Simulation summary

Al4 Ba1 O8 Sr1 in Imm2 | DFT-r2SCAN | volume: 13.8 Å³/atom
Cl1 O2 Rb1 in Cmcm | r2SCAN+D4 | volume: 19.6 Å³/atom
Hg1 Np1 O8 Pb2 in Cmmm | DFT-r2SCAN | volume: 14.6 Å³/atom
Sr2BiSbO4BrCl in Pm, at 4 GPa | DFT-PBEsol | volume: 19.9 Å³/atom
Mn1 O3 Sc1 in R3m | DFT-r2SCAN | volume: 11.0 Å³/atom
Ca6 Ge1 O2 Si1 in Fm-3m | SevenNet-l3i5 (machine-learned potential) | volume: 21.2 Å³/atom
Ca2FeAl2HSi4BO16 in P-1 | r2SCAN+U | volume: 10.6 Å³/atom
ZrNi2Cu in I4/mmm | r2SCAN+rVV10 | volume: 13.1 Å³/atom
Na1 O8 Ta3 in C2/c | DFT-r2SCAN | volume: 12.1 Å³/atom; vs experiment: Na1 O8 Ta3 (Ibam): volume 11.05 Å³/atom (diffraction)
B1 Ca1 F5 in Pmn21 | DFT-PBEsol | volume: 10.7 Å³/atom
Pb2AlNbO6 in P4/mmm | DFT-PBEsol | volume: 12.1 Å³/atom
In2Ga2S3Se in Cm | HSE06+D3(BJ) | volume: 23.8 Å³/atom
Cr1 F7 Na2 Pd1 in Imma | DFT-PBEsol | volume: 13.1 Å³/atom
CAsO3 in R-3m | DFT (LDA) | volume: 10.7 Å³/atom
TiMoN in P4/nmm | DFT-HSE06 | volume: 11.6 Å³/atom
C14 Mo2Co3Si | SOGGA | volume: 11.6 Å³/atom